First-principles data

| Crystal | Symmetry | experiment | Functional | Heat capacity at constant pressure at 300 K by a learned potential [J/(mol K)] |
|---|---|---|---|---|
| RuMgAs | #129 | - | a learned potential, quasi-harmonic to first order, at constant pressure, on a structure that the potential relaxed and DFT didn't | 70.5 |
| Pt2PdZnO6 | #65 | - | PET-OMAD, quasi-harmonic to first order, at constant pressure (on a structure that the potential relaxed and DFT didn't) | 186 |
| Pd7NaH2 | #225 | - | PET-OMAD, quasi-harmonic to first order, at constant pressure, on a structure that the potential relaxed and DFT didn't | 232 |
| V2Zn2O7 | #14 | - | a learned potential, quasi-harmonic to first order, at constant pressure, on a structure that the potential relaxed and DFT didn't | 206 |
| CoNbB2 | #62 | - | a learned potential, quasi-harmonic to first order, at constant pressure, on a structure that the potential relaxed and DFT didn't | 72.4 |
| Cs5I4Br | #166 | - | a learned potential, quasi-harmonic to first order, at constant pressure, on a structure that the potential relaxed and DFT didn't | 268 |
| Yb2InGe2 | P4/mbm | - | a learned potential, quasi-harmonic to first order, at constant pressure, on a structure that the potential relaxed and DFT didn't | 125.5 |
| Nd4N3H | #221 | - | a learned potential, quasi-harmonic to first order, at constant pressure, on a structure that the potential relaxed and DFT didn't | 170.4 |
| monoclinic FePO4 | #14 | - | a learned potential, quasi-harmonic to first order, at constant pressure, on a structure that the potential relaxed and DFT didn't | 97.8 |
| CaF2 | P-62m | CaF2 (fluorite, Fm-3m): heat capacity = 66.9 J/(mol K) (single crystal, 296.5 K) | PET-OMAD, quasi-harmonic to first order, at constant pressure (on a structure that the potential relaxed and DFT didn't) | 71.4 |
| AlCoY2O6 | #148 | - | PET-OMAD, quasi-harmonic to first order, at constant pressure, on a structure that the potential relaxed and DFT didn't | 192 |
| CoZr2 | #140 | - | a learned potential, quasi-harmonic to first order, at constant pressure, on a structure that the potential relaxed and DFT didn't | 72.3 |
| ErGa2 | Imma | - | a learned potential, quasi-harmonic to first order, at constant pressure, on a structure that the potential relaxed and DFT didn't | 73.8 |
| Y4Ge3 | #220 | - | a learned potential, quasi-harmonic to first order, at constant pressure, on a structure that the potential relaxed and DFT didn't | 168.7 |
| TiLa3Sb5 | #193 | heat capacity = 224 J/(mol K) (single crystal, 300 K, relaxation calorimetry) | a learned potential, quasi-harmonic to first order, at constant pressure, on a structure that the potential relaxed and DFT didn't | 222.3 |
| Rb4I3Br | #221 | - | a learned potential, quasi-harmonic to first order, at constant pressure, on a structure that the potential relaxed and DFT didn't | 206.4 |
| Cr2Ni3B4 | Immm | - | a learned potential, quasi-harmonic to first order, at constant pressure, on a structure that the potential relaxed and DFT didn't | 168.3 |
| Ta2BaNaO6 | #225 | - | a learned potential, quasi-harmonic to first order, at constant pressure, on a structure that the potential relaxed and DFT didn't | 203 |
| NaAgS | Cmcm | - | a learned potential, quasi-harmonic to first order, at constant pressure, on a structure that the potential relaxed and DFT didn't | 73.5 |
| Cu4PS | #123 | - | a learned potential, quasi-harmonic to first order, at constant pressure, on a structure that the potential relaxed and DFT didn't | 145.2 |
| Ni2ScLuB8 | #38 | - | PET-OMat, quasi-harmonic to first order, at constant pressure, on a structure that the potential relaxed and DFT didn't | 204 |
| CsSbTeO6 | #74 | - | PET-OMAD, quasi-harmonic to first order, at constant pressure (on a structure that the potential relaxed and DFT didn't) | 176.4 |
| Fe2O3 | #5 | Fe2O3 (R-3c): heat capacity = 104.6 J/(mol K) (298 K) | a learned potential, quasi-harmonic to first order, at constant pressure, on a structure that the potential relaxed and DFT didn't | 95.5 |
| In3La4 | #220 | - | a learned potential, quasi-harmonic to first order, at constant pressure, on a structure that the potential relaxed and DFT didn't | 174.3 |